Computed values

PuGeF6 (R-3m) | r2SCAN+U | net moment 0.00 μB/atom
YbIn2 (P63/mmc) | r2SCAN+rVV10 | net moment 0.00 μB/atom
MnRhO4 (Cmmm) | r2SCAN+U | net moment 0.35 μB/atom
L21 FeCo2Ge, uniaxially strained by +1.2% along [110] | hybrid DFT (HSE06) | net moment 1.50 μB/atom; vs expt.: unstrained FeCo2Ge (Fm-3m): saturation moment per atom 1.498 μB (polycrystal, saturation magnetization)
CsCeS2 (R-3m) | DFT (r2SCAN) (remark: the magnetic order is undecided) | net moment 0.25 μB/atom
Ba4Zn (I4/mmm) | DFT (r2SCAN) | net moment 0.00 μB/atom
NbCo2Si (Fm-3m) | DFT-PBEsol | net moment 0.41 μB/atom
SrZrCu4Al2 (P-6m2) | DFT (r2SCAN) | net moment 0.06 μB/atom
FeIr3Al4 (P4/mmm) | DFT (r2SCAN) | net moment 0.00 μB/atom
MgHf2Co2Ir2Al (P-4m2) | DFT (r2SCAN) | net moment 0.00 μB/atom
CeNiGe (P63/mmc) | DFT (r2SCAN) | net moment 0.00 μB/atom
Sc14HfIn (P4/mmm) | DFT (r2SCAN) | net moment 0.00 μB/atom
Mn2Ag2AsS6 (C2/m), C2/m configuration, 56% heteroatomic pairs | hybrid DFT (HSE06) (remark: doubtful: the cells may differ in a second way, such as a distortion that only some of them made, so their differences needn't come from the stated change) | net moment 0.64 μB/atom
Fe3Zn (Pm-3m) | HISS | net moment 2.23 μB/atom
NbFeRuZn (I-4m2) | DFT (r2SCAN) | net moment 0.00 μB/atom
RbNaNpCl6 (P-31c) | r2SCAN+rVV10 | net moment 0.33 μB/atom
Au2Al2TeSe3 (C2) | r2SCAN+rVV10 | net moment 0.00 μB/atom
LaFeGe2O7 (P21/c) | r2SCAN+U | net moment 0.00 μB/atom
Mg5O3 (Immm) | DFT (r2SCAN) | net moment 0.00 μB/atom
Mo3Co (Pm-3n) | DFT-PBEsol | net moment 0.34 μB/atom
Cs2Pu3Br8 (C2/m) | r2SCAN+rVV10 | net moment 1.38 μB/atom
Hg2MnZnS2Se2 (P1) | r2SCAN+rVV10 | net moment 0.00 μB/atom
Cs4Ag3CaF12 (Im-3m) | DFT (r2SCAN) | net moment 0.00 μB/atom
Mn2FeSbO6 (P21/c) | r2SCAN+U | net moment 0.00 μB/atom; vs expt.: Mn2FeSbO6 (ilmenite-type, Fe/Sb disordered, R-3): saturation moment per atom 0.435 μB (ceramic, 10 K, SQUID magnetometry)
HfTa2O7 (C2/c) | r2SCAN+rVV10 | net moment 0.00 μB/atom
YbPdBi (F-43m) | r2SCAN+rVV10 | net moment 0.00 μB/atom
Li2NpPuF8 (I-4) | r2SCAN+U | net moment 0.08 μB/atom
Sc2Ti4O9 (Cc) | r2SCAN+U | net moment 0.00 μB/atom
Ti4CoCu8Al3 (P4/mmm) | DFT-PBEsol | net moment 0.22 μB/atom
LaFeCN (P4/nmm) | DFT (r2SCAN) | net moment 0.48 μB/atom
BiFeO3 (Pm) | r2SCAN+U | net moment 0.00 μB/atom; vs expt.: BiFeO3 (perovskite): saturation moment per atom 0.01 μB (in a saturating field, 5 K, weak ferromagnetism of canted antiferromagnet, epitaxial film, SQUID magnetometry)
Sc3AlO6 (R-3) | hybrid DFT (HSE06) | net moment 0.00 μB/atom